Laboratory data

By experiment, one obtains for RbInI4 (R3c, hexagonal axes, 108 atoms per cell, diffraction) a volume of the unit cell of 5098 Å³. By experiment, one obtains for NdCuO2 (R-3m, hexagonal axes, 12 atoms per cell, powder XRD) a volume of the unit cell of 203.9 Å³. By experiment, one obtains for EuOs4Sb12 (filled skutterudite, Im-3, Z = 2) a volume of the unit cell of 809.2 Å³. By experiment, one obtains for H5C3NO2 (Ibam, Z = 8, 293 K, diffraction) a volume of the unit cell of 719.3 Å³. By experiment, one obtains for NiSbS (P213, 12 atoms per cell, X-ray powder diffraction) a volume of the unit cell of 208.6 Å³. Measurements on Ca3GeO (Pnma, Z = 4, diffraction) yield a volume of the unit cell of 422.3 Å³. By experiment, one obtains for NaCl (NaCl type, Fm-3m, Z = 4, 298 K) a volume of the unit cell of 178.5 Å³. Measurements on Ca2ZnN2 (I4/mmm, Z = 2, powder X-ray diffraction) yield a volume of the unit cell of 162.6 Å³. Measurements on BaBiO3 (C2/m, Z = 4, diffraction) yield a volume of the unit cell of 328.4 Å³. Measurements on PbS (Fm-3m, Z = 4, 300 K) yield a volume of the unit cell of 209.6 Å³. Measurements on Nd2AlNO3 (I4mm, 14 atoms per cell, diffraction) yield a volume of the unit cell of 172 Å³. By experiment, one obtains for CaMn2O4 (orthorhombic postspinel, Pbcm, 28 atoms per cell, 300 K, Pbcm setting, powder XRD) a volume of the unit cell of 305.2 Å³. Measurements on Ba10P6SO24 (P-3, Z = 1, diffraction) yield a volume of the unit cell of 697.1 Å³. Measurements on Th (β, cI2, Im-3m, 2 atoms per cell, above 1400 °C) yield a volume of the unit cell of 69.43 Å³. By experiment, one obtains for Ni3Al (L1_2, Pm-3m, 4 atoms per cell, powder, 298 K, annealed, X-ray diffraction) a volume of the unit cell of 45.75 Å³. Measurements on Nb(FeGe)6 (P6/mmm, 13 atoms per cell, 300 K, powder neutron diffraction) yield a volume of the unit cell of 174.5 Å³. By experiment, one obtains for C6H7O2N4Cl (C2/c, 160 atoms per cell, 120 K, diffraction) a volume of the unit cell of 1629 Å³. By experiment, one obtains for CoGe (cubic B20 (FeSi type), P213, 8 atoms per cell, powder, earlier published value) a volume of the unit cell of 99.7 Å³. Measurements on MoS2 (3R, R3m, hexagonal axes, 9 atoms per cell) yield a volume of the unit cell of 160 Å³. By experiment, one obtains for Na3BiO4 (P2/c, 16 atoms per cell, diffraction) a volume of the unit cell of 209.3 Å³. Measurements on Cu3Sb (β, BiF3 (D0_3) type, Fm-3m, 16 atoms per cell, 748 K, high-temperature X-ray diffraction) yield a volume of the unit cell of 217.1 Å³. Measurements on Pr3BWO9 (hexagonal, P63, Z = 2, 300 K, powder XRD) yield a volume of the unit cell of 364 Å³. Measurements on ThSe (rock-salt, Fm-3m, Z = 4) yield a volume of the unit cell of 201.5 Å³. Measurements on PdMnSb (C1_b half-Heusler, F-43m, 12 atoms per cell, 298 K) yield a volume of the unit cell of 243.7 Å³.